What is the first ionization energy of plutonium? It is 6.03 eV.

Barium's first ionization energy is 5.21 eV.

What is the first ionization energy of radon? It is 10.75 eV.

In the gas phase, lithium has a first ionization energy of 5.39 eV as a free atom.